Computed values

* NiNpMoO6 (P-31c): r²SCAN+U volume 12 Å³/atom
* triclinic RbMnSeCl6 (P1, triclinic): HSE06 theoretical band gap 1.4 eV
* hexagonal iron(III) phosphite (Fe2(HPO3)3) (P6_3/m, hexagonal), at 600 K: r²SCAN+U median speed (heat carriers along the best direction) 2.9 km/s
* tetragonal BeCu2I4 (I-42m, tetragonal): r2SCAN mean electron effective mass 0.26 m_e
* monoclinic Sr2LuOsO6 (P2_1/c, monoclinic): r2SCAN volume 13 Å³/atom
* monoclinic BiGaAl2S6 (C2/c, monoclinic): HSE06 theoretical layer band gap 3.31 eV
* orthorhombic Rb2Au3 (Immm, orthorhombic): r2SCAN colour CIELAB (L*) 70, colour CIELAB (a*) -6, colour CIELAB (b*) -2, colour CIELAB (C*) 7
* Ca2In5Sn (Pbam): r2SCAN field gradient Vzz (Ca) 0.27 ×10²¹ V/m², field gradient's asymmetry (Ca) 0.10, quadrupole coupling size (Ca) 0.271 MHz, highest NQR line (Ca) 0.058 MHz, field gradient Vzz (Sn) 16.9 ×10²¹ V/m², field gradient's asymmetry (Sn) 0.12
* Li5AlS4 (P21/m), electrons: HSE06 + spin-orbit coupling highest power factor over relaxation time (with a coefficient of at least 100 microvolt per K, 300 K) 7.5 ×10¹⁰ W/(m K² s)
* tetragonal TiTaRh6 (P4/mmm, tetragonal): r2SCAN states at Fermi level with spin-orbit coupling 0.57 per eV per atom, cohesive energy with spin-orbit coupling 6.13 eV/atom
* monoclinic yttrium oxytungstate (Y2WO6) (P2/c, monoclinic): r2SCAN shear modulus 79 GPa, Young's modulus 205 GPa
* tetragonal SrMgAgSn2(100) surface (I-4m2, tetragonal), 9.2 Å film: BEEF-vdW theoretical band gap 0.0 eV
* monoclinic copper oxychloride (Cu2(OH)3Cl) (P2_1/m, monoclinic), at 300 K: r²SCAN+rVV10 cubic forces at classical thermal displacements percent of harmonic 19
* Ti4ZnC2S (P-6m2): r2SCAN reflectance (450 nm) 43 %, reflectance (550 nm) 46 %, reflectance (633 nm) 47 %, reflectance (650 nm) 47 %
* monoclinic Si7C (Pm, monoclinic), at 10 GPa: r2SCAN theoretical band gap 0.0 eV
* Hf3Ti4As4 (Immm): r2SCAN nearest neighbours (Ti–As) 2.53 Å, nearest neighbours (Hf–As) 2.71 Å
* orthorhombic FeBrCl2 (Imma, orthorhombic): r²SCAN+U+rVV10 electrons per atom (filled shells, Fe 3d) 5.9, band centre from the valence band top (filled shells, Fe 3d) -6.29 eV, electrons per atom (filled shells, Br 4p) 5.4, band centre from the valence band top (filled shells, Br 4p) -1.88 eV, electrons per atom (filled shells, Cl 3p) 5.5, band centre from the valence band top (filled shells, Cl 3p) -2.98 eV
* orthorhombic copper germanate (Pmma, orthorhombic), 2D slab, 2 layers: rVV10 (remark: not the ground state) cleavage energy 0.7 J/m2
* monoclinic Na2RuO3 (C2/c, monoclinic): r2SCAN isochoric specific heat at 298 K 0.609 J/(g K)
* tetragonal ZrPdCu (I4mm, tetragonal): r2SCAN bulk modulus 153 GPa
* rhombohedral K4La3NpTe8 (R-3m, rhombohedral): HSE06 theoretical band gap 1.8 eV
* wolframite-type manganese molybdate: r²SCAN+U formation energy -2.1 eV/atom; vs measured: MnMoO4 (C2/m): formation enthalpy = -1190 kJ/mol, or -2.06 eV/atom (298 K, thermochemical tables)
* orthorhombic C16H16O7 (Fdd2, orthorhombic): HSE06 theoretical band gap 5.8 eV
* rhombohedral YScN2 (R-3m, rhombohedral): HSE06 + spin-orbit coupling undoped Seebeck coefficient with scattering by density of states (600 K) -434 μV/K, undoped Seebeck coefficient with scattering by density of states (900 K) -346 μV/K
* hexagonal YbNiAl (P-62m, hexagonal): r2SCAN interband ε2 (0.5 eV) 92, interband ε2 (0.75 eV) 67, interband ε2 (1 eV) 44, interband ε2 (1.25 eV) 29, interband ε2 (1.5 eV) 22, interband ε2 (2 eV) 17
* CdFe2F6 (P42/mnm): r²SCAN+U largest atomic moment 3.46 μB, magnetisation 0.00 T, lead of parallel spins over the best other order -13 meV per magnetic atom
* monoclinic Ba2WO3F4 (Cc, monoclinic), conduction electrons: HSE06 + spin-orbit coupling highest power factor over relaxation time (300 K) 16 ×10¹⁰ W/(m K² s), highest power factor over relaxation time (600 K) 25 ×10¹⁰ W/(m K² s), highest power factor over relaxation time (900 K) 32 ×10¹⁰ W/(m K² s)
* monoclinic Ba2PdPtAu6 (C2/m, monoclinic): r2SCAN absorption of a small sphere in water (400 to 700 nm) 18 μm²/μm³, absorption of a small sphere in water (700 to 1350 nm) 6.9 μm²/μm³
* trigonal Cu2SnP2 (P-3m1, trigonal): HSE06 theoretical band gap with spin-orbit coupling 0.00 eV
* monoclinic Sr2Pd2In3 (C2/m, monoclinic): r2SCAN resistivity times mean free path along worst axis 31.8 ×10⁻¹⁶ Ω m²
* triclinic Tl3SiTe3 (P-1, triclinic): r²SCAN+rVV10 energy above hull 0.0 meV/atom, cohesive energy 3.08 eV/atom, density 7.29 g/cm³, formation energy with spin-orbit coupling -0.256 eV/atom; vs measured: density = 7.37 g/cm³ (triclinic, X-ray density from lattice parameters)
* cubic CsNiPO4·6H2O (F-43m, cubic): r²SCAN+U energy above hull 0.0 meV/atom, density 2.63 g/cm³